Simulation summary

Task: estimate the r²SCAN result for hexagonal thulium manganese germanide (TmMnGe) in P-62m, hexagonal.
Answer: bulk modulus B 86 GPa

Task: estimate the r2SCAN+rVV10 with HSE06 band edges result for tetragonal CdGeAs2(100) on a tetragonal TmOI(001) substrate (remark: 4f levels left out).
Answer: VBO (CdGeAs2 relative to TmOI) 2.02 eV and CBO (CdGeAs2 relative to TmOI) -1.54 eV

Q: What does r2SCAN shifted to the HSE06 gap give for monoclinic potassium scandium rhodium oxide (K3Sc2RhO6) in C2/m, monoclinic?
A: The n(0) is 1.98, the electronic dielectric constant is 3.91, the 589 nm refractive index is 2.02, the Δn(λ → ∞) is 0.131, the refractive-index anisotropy at 589 nm is 0.149 and the νd is 29.

Task: estimate the r²SCAN result for tetragonal RuIr6Zn intermetallic in P4/mmm, tetragonal.
Answer: absorptive part ε2 of the interband dielectric function averaged from 800 to 2500 nm 87

Q: What does r²SCAN give for orthorhombic cadmium uranium tungsten oxide (Cd2UWO8) in Cmmm, orthorhombic?
A: The me* along b is 23 m_e and the effective electron mass in the a direction is 41 m_e.

Q: What does BEEF-vdW give for orthorhombic hafnium nickel phosphide (Hf3NiP) in Cmcm, orthorhombic?
A: The average volume per atom is 18.7 Å3/atom.

Q: What does GGA-PBEsol give for tetragonal EuLa2Ga3 intermetallic in P4/mmm, tetragonal?
A: The bulk modulus B is 52 GPa.

Q: What does HSE give for a Hf-on-vanadium substitution (Hf_V) (site 1 of 2) in tetragonal calcium zirconium vanadium oxide (CaZrV2O8) in I-4m2, tetragonal (1 out of 6)?
A: The calculated largest energy gap near the Fermi level is 3.864 eV, the calculated electronic gap between occupied and empty levels is 0.000 eV, the total magnetic moment per cell is 1 μB and the largest on-site spin moment is 0.163 μB.

Q: What does PBEsol+DMFT give for the (010) surface of MnCo3Ga2 in Cmmm (11.9 Å film)?
A: The largest local d moment surviving at long times in the paramagnet is 3.094 μB and the largest instantaneous d-shell moment m_inst is 3.354 μB.

Task: estimate the r2SCAN shifted to the HSE06 gap result for KVO2(SO4)·3H2O in P21.
Answer: E_onset (direct absorption, α = 1/μm) 4.75 eV, calculated E_onset − Eg 0.07 eV, E_onset (direct absorption, α = 10/μm) 4.98 eV, direct contribution to the absorption coefficient at 589 nm 0.00 per μm and ideal solar cell efficiency for a 0.5 μm thick absorber with direct absorption only 0.0 %

Q: What does HSE06+D3 give for monoclinic Hg2Br3I in Cm, monoclinic (2 GPa)?
A: The calculated minimum direct energy gap is 2.549 eV.

Task: estimate the r²SCAN result for Sm5Ga3 in I4/mcm.
Answer: first-neighbor distance r(Ga–Ga) 2.59 Å and Sm–Ga nearest-neighbor distance 3.11 Å

Q: What does HISS give for orthorhombic Ag2WO4 (silver tungstate) in Pnn2, orthorhombic (r²SCAN-relaxed geometry)?
A: The calculated band-gap energy is 3.60 eV.
Experiment gives it an optical gap of 3.22 eV (at an unstated temperature, on a commercial sample).

Task: estimate the r²SCAN result for tetragonal scandium nickel arsenide (ScNiAs2) in I4/mmm, tetragonal.
Answer: size of the Ni NMR quadrupolar coupling CQ 0.578 MHz and highest Ni NQR frequency 0.289 MHz

Task: estimate the r²SCAN result for a N–Si defect pair (N_i–Si_C) in 4H-silicon carbide (remark: Si_C–N_i can rearrange into a lower defect).
Answer: metastable (2+/+) double donor level above the valence band 0.62 eV

Q: What does r2SCAN+rVV10 give for monoclinic tantalum molybdenum telluride (TaMo2Te6) in C2/m, monoclinic?
A: The magnitude of the spin contribution to the molybdenum magnetic moment in the presence of SOC is 0.30 μB.

Q: What does HSE give for a Ni-on-Ag substitution (NiAg) (site 2 of 5) in orthorhombic Ag5CuSn2 intermetallic in Fmm2, orthorhombic (1 out of 20)?
A: The DOS near EF (about ±0.4 eV) is 0.260 states/eV per atom.

Task: estimate the r2SCAN+rVV10 result for monoclinic C5H5AgN2O2 in P21/c, monoclinic.
Answer: me* 3.40 m_e

Task: estimate the r2SCAN+rVV10 result for hexagonal TlV3O6(SeO3)2 in P63, hexagonal.
Answer: constant-volume specific heat (Cv, 298 K) 0.464 kJ/(kg K)

Task: estimate the r²SCAN result for tetragonal GdIn intermetallic in P4/mmm, tetragonal.
Answer: electronic density of states at the Fermi level N(EF) 0.60 per eV per atom

Q: What does r2SCAN+rVV10 give for the cubic CaS(100)/X1-La2SiO5(10-1) interface?
A: The W_sep is 0.883 J/m2, the shortest interfacial contact distance is 2.25 Å and the interfacial dipole is 0.225 eV.

Task: estimate the r²SCAN result for BaCaAgZn in F-43m.
Answer: real part ε1 of the complex permittivity for 633 nm light -2.6 and imaginary relative permittivity (2nk) at 633 nm 8.0

Task: estimate the r²SCAN result for orthorhombic titanium gallium carbide (Ti3GaC) in Cmcm, orthorhombic.
Answer: longest Ti–neighbour distance in the first coordination sphere 2.143 Å

Task: estimate the r²SCAN result for the 119Sn Mössbauer spectrum of Sr2PbSnO6 in P21/c.
Answer: isomer shift (IS) at the Sn site relative to CaSnO3 or SnO2 0.16 mm/s, Sn quadrupole splitting -0.09 mm/s, principal EFG component Vzz at the Sn site 1.02 ×10²¹ V/m² and (Vxx − Vyy)/Vzz at the Sn site 0.75

Q: What does a fit to the RPA's screening (on r2SCAN's bands) give for tetragonal AlNbO4 (aluminum niobate) in I41md, tetragonal?
A: The inverse screening length is 1.45 Å⁻¹.

Q: What does r²SCAN give for triclinic Ag2S2O7 (silver pyrosulfate) in P-1, triclinic?
A: The Pugh's ductility index (B/G) is 3.98, the speed of sound (longitudinal) is 3.52 km/s, the shear sound velocity is 1.53 km/s, the mean acoustic wave velocity is 1.72 km/s, the Debye temperature TD is 218 K and the minimal lattice thermal conductivity (k_min) is 0.66 W/m-K.

Task: estimate the r²SCAN result for rhombohedral Ag3SI (silver sulfide iodide) in R3, rhombohedral (remark: without LO-TO splitting).
Answer: top zone-centre optical mode 249 cm^-1

Q: What does r²SCAN give for rhombohedral vanadium nitride (V3N2) in R-3c, rhombohedral?
A: The principal EFG component Vzz at the V site is 2.86 ×10²¹ V/m², the (Vxx − Vyy)/Vzz at the V site is 0.90, the size of the V NMR quadrupolar coupling CQ is 3.60 MHz, the highest V NQR frequency is 0.704 MHz and the principal EFG component Vzz at the N site is -0.02 ×10²¹ V/m².

Q: What does MS-PBEl give for Pt in R-3m?
A: The average volume per atom is 15.0 Å3/atom.
Measurements on Pt (Fm-3m) find a volume of 15.08 Å³/atom (diffraction).

Task: estimate the r2SCAN+rVV10 result for a (0 1 0)-oriented surface of monoclinic Cu2CdSnTe3S in Cm, monoclinic (terminated by a half-occupied layer of Te over Cu, from the bulk band edges).
Answer: surface IP 5.05 eV

Task: estimate the r2SCAN+rVV10 result for orthorhombic CuSiO3 (copper metasilicate) in Pmma, orthorhombic.
Answer: Si–O nearest-neighbor distance 1.62 Å and Cu–O nearest-neighbor distance 1.91 Å

Task: estimate the r²SCAN result for hexagonal Ca2Zn6Sn3 intermetallic in P-62m, hexagonal.
Answer: Zn 3d electron count per atom (filled states) 10, zinc 3d band centre (filled states only, Fermi level at zero) -7.66 eV, Sn 5s electron count per atom (filled states) 1.7, tin 5s band centre (filled states only, Fermi level at zero) -7.85 eV, Sn 5p electron count per atom (filled states) 4.1 and tin 5p band centre (filled states only, Fermi level at zero) -2.77 eV